| compound | symmetry | theory | remark | result | experimental value |
|---|---|---|---|---|---|
| monoclinic BaLiBS3 | P2_1/c, No. 14 | r2SCAN meta-GGA | - | volume 21.6 Å³/atom | volume 21.44 Å³/atom (diffraction) |
| orthorhombic Al5RhTi2 | Cmmm, No. 65 | DFT (PBEsol) | - | lowest optical phonon at the zone centre (negative if imaginary) 109.7 cm⁻¹; electron-phonon coupling constant λ 0.334; electrons' mean free path at 300 K 6.580 nm | - |
| monoclinic Al3P2As | C2/m, No. 12 | PET-OMAD-S (machine-learned potential) | - | bulk modulus 70 GPa | - |
| orthorhombic NbTiTe4 | Cmcm, No. 63 | a learned potential, on a structure that the potential relaxed and DFT didn't | - | volume by a learned potential, on a structure that it relaxed and DFT didn't 26.60 Å³ per atom; formation energy by a learned potential, on a structure that it relaxed and DFT didn't -0.603 eV per atom; energy above rivals by a learned potential, on a structure that it relaxed and DFT didn't 75 meV per atom | - |
| orthorhombic MoZrGe | Pnma, No. 62 | r2SCAN with the coupling to phonons | - | Sommerfeld coefficient γ in r2SCAN, with any correction for spin-orbit coupling 3.67 mJ/(mol K²) | - |
| monoclinic thallium iron trichloride | C2/c, No. 15 | r2SCAN+U+rVV10 | - | energy above hull 19 meV/atom; density 4.97 g/cm³; formation energy with spin-orbit coupling -1.172 eV/atom | - |
| monoclinic SrVAs2O8 | C2/m, No. 12 | HSE06 hybrid DFT | - | electronic permittivity 3.51; refractive index 1.87; birefringence 0.116; reflectance below the gap 0.092; electronic polarisability 17.7 Å³ per formula unit | - |
| V5Mn4Rh | P4/mmm | r2SCAN meta-GGA | metallic, and in good metals electrons carry most of the heat | bulk over shear modulus 1.35; longitudinal sound speed 5.50 km/s; transverse sound speed 3.35 km/s; mean sound speed 3.70 km/s; Debye temperature 464 K; minimum lattice thermal conductivity 1.2 W/(m K) | - |